We ran MACE-MPA-0 (machine-learned potential) on Mo4Rh8CoNi3 [Cm] and found that its incompressibility is 274 GPa.
We ran r2SCAN+rVV10 on orthorhombic BaAg2AsSe4 [I222, No. 23] and found that its incompressibility is 39 GPa.
When orthorhombic Ba2MgCdAu4Zn2 [C222, No. 21] is calculated with MACE-MPA-0 (machine-learned potential), the incompressibility is 47 GPa.
We ran r2SCAN on SrCu2GeSi [I4mm] and found that its incompressibility is 86 GPa.
We ran r2SCAN on Pd4Te [P-421c] and found that its incompressibility is 140 GPa.
When tetragonal Y2Pt2In [P4/mbm, No. 127] is calculated with HSE06, the incompressibility is 104 GPa.
When Mg2IrZn [Cmcm] is calculated with r2SCAN, the incompressibility is 94 GPa.
When chalcopyrite CuInTe2 is calculated with r2SCAN0, the incompressibility is 50 GPa. In the lab, it shows a bulk modulus of 45 GPa (at room temperature).